Values from experiment

Q: What unit cell volume has been measured for RbTiI3 (P63cm, Z = 6, diffraction)?
A: 1158 Å³.

Task: give the experimental result for ScBO3 (calcite, R-3c, hexagonal axes, Z = 6).
Answer: unit cell volume 298 Å³

Task: give the experimental result for Er2CdS4 (Fd-3m, Z = 8, X-ray powder diffraction).
Answer: unit cell volume 1374 Å³

Task: give the experimental result for Tc (hcp (Mg type), P63/mmc, 2 atoms per cell, 298 K).
Answer: unit cell volume 28.52 Å³